First-principles data

r2SCAN meta-GGA run on PdSe2 (Pa-3) finished: avg. on-site spring constant k of Pd = 85 N/m, avg. on-site spring constant k of Se = 105 N/m
r2SCAN meta-GGA run on LaIr2SnP(001) surface (#129), outermost layer Sn, subsurface 2 Ir finished: work function = 4.62 eV
B3LYP run on crocoite (PbCrO4) finished: length of lattice vector a = 6.986 Å, cell parameter along the b axis = 7.717 Å, lattice constant c = 8.837 Å, unit-cell angle β = 126.62 degrees [expt.: b = 7.434 Å (290 K, time-of-flight neutron powder diffraction, on the paper's own axes)]
HSEsol run on Pb11CdSn4Te16 (#8) finished: magnetic moment = 0.00 μB/atom